Simulation summary

## tetragonal BaCo₂Si₂ (I4/mmm, no. 139)
TM results
V/N: 18 Å³ per atom

## rhombohedral Zr₃O (R32, no. 155)
DFT-r2SCAN results
V/N: 18 Å³ per atom
measured: Zr3O (R-3c): volume = 17.83 Å³/atom (diffraction)

## Os3O6Br5Cl (Fmm2), +1% uniaxial strain along [100]
rev-vdW-DF2 results
V/N: 21 Å³ per atom

## tetragonal NaLuO₂ (I4₁/amd, no. 141)
MACE-MPA-0 (machine-learned potential) results
V/N: 13 Å³ per atom

## tetragonal Ta₄CoAs (P4/mcc, no. 124)
DFT-r2SCAN results
V/N: 16 Å³ per atom

## monoclinic (H₃O)₂LiTiF₆ (C2/m, no. 12)
r²SCAN+U+rVV10 results
V/N: 9 Å³ per atom

## tetragonal TaPt₆Sn (P4/mmm, no. 123)
PET-OMat-S (machine-learned potential) results
V/N: 16 Å³ per atom

## triclinic C₄H₅N₃Se₅ (P1̄, no. 2)
rVV10 results
V/N: 16 Å³ per atom

## AgCuTiTe3 (C2/m)
DFT-HSE06 results
V/N: 25 Å³ per atom

## LiNbRuPb (F-43m)
GAM results
V/N: 17 Å³ per atom

## triclinic AgAl₅ (P1̄, no. 2)
DFT-r2SCAN results
V/N: 16 Å³ per atom

## rhombohedral Rb₅CuP₂ (R3̄m, no. 166)
r²SCAN+rVV10 results
V/N: 32 Å³ per atom

## tetragonal InAlAsSb (P4/mmm, no. 123)
optB88-vdW results
V/N: 25 Å³ per atom

## rhombohedral InGa₃Sb₂As₂ (R3m, no. 160)
DFT-PBEsol results
V/N: 27 Å³ per atom

## trigonal BaSrAl₃GaO₈ (P3, no. 143)
DFT-PBEsol results
V/N: 14 Å³ per atom

## Lu₂Ru₁.₇₅Sn₀.₂₅O₇ (Fd3̄m, no. 227), random mixed crystal
DFT-r2SCAN results
V/N: 12 Å³ per atom

## monoclinic Bi₂AsSe₂ (C2/m, no. 12), pressurized to 8 GPa
PET-OMAD-S+D3(BJ) (machine-learned potential) results
V/N: 22 Å³ per atom

## triclinic C₁₃H₁₀F₃N₃O₂ (P1̄, no. 2)
r²SCAN+rVV10 results
V/N: 10 Å³ per atom

## cubic titanium trialuminide
MACE-MPA-0 (machine-learned potential) results
V/N: 16 Å³ per atom

## rhombohedral Nb₅Al₂C₃ (R3̄m, no. 166)
DFT-r2SCAN results
V/N: 14 Å³ per atom

## monoclinic Ca₂CrNbO₆ (P2₁/c, no. 14)
r²SCAN+U results
V/N: 11 Å³ per atom

## monoclinic Li₂Ga₂S₃Se (C2, no. 5)
DFT-r2SCAN results
V/N: 21 Å³ per atom

## rhombohedral SnGeSSe (R3m, no. 160), biaxially strained by +1.5% in the (0001) plane
DFT-PBEsol results
V/N: 23 Å³ per atom

## tetragonal CdZnGe₂As₄ (I4̄, no. 82)
PET-OMAD-S (machine-learned potential) results
V/N: 24 Å³ per atom

## YSb3Se6 (Pm)
DFT-r2SCAN results
V/N: 29 Å³ per atom

## β-magnesium silver antimonide
SCAN+rVV10 results
V/N: 22 Å³ per atom
measured: MgAgSb (I-4c2): volume = 22.27 Å³/atom (diffraction)

## tetragonal Rb₂Cd₂SbBi (P4mm, no. 99)
PET-MAD-S 1.6 (machine-learned potential) results
V/N: 35 Å³ per atom

## trigonal BaPtBiO₆ (P312, no. 149), uniaxially strained by +0.5% along [112̄0]
DFT-r2SCAN results
V/N: 16 Å³ per atom

## CsRbK2I4 (P2/m)
PET-OMat-S+D3(BJ) (machine-learned potential) results
V/N: 48 Å³ per atom

## A15 V3Ga (Pm-3n), -1.5% biaxial strain in the (001) plane
DFT-r2SCAN results
V/N: 13 Å³ per atom

## In2SbSe5 (P3m1)
r²SCAN+rVV10 results
V/N: 26 Å³ per atom

## orthorhombic CrThS₃ (Pnma, no. 62)
DFT-r2SCAN results
V/N: 21 Å³ per atom